DFT results

ZrSnPtS6 (space group P3m1)
functional: HSE
calculated bandgap: 1.4 eV

hexagonal Mo<sub>3</sub>Zn<sub>2</sub>O<sub>8</sub> (space group No. 186)
functional: B3LYP
calculated bandgap: 3.3 eV
experiment: band gap 1.75 eV (polar hexagonal A2Mo3O8 (kamiokite type), single crystal, optical transmittance)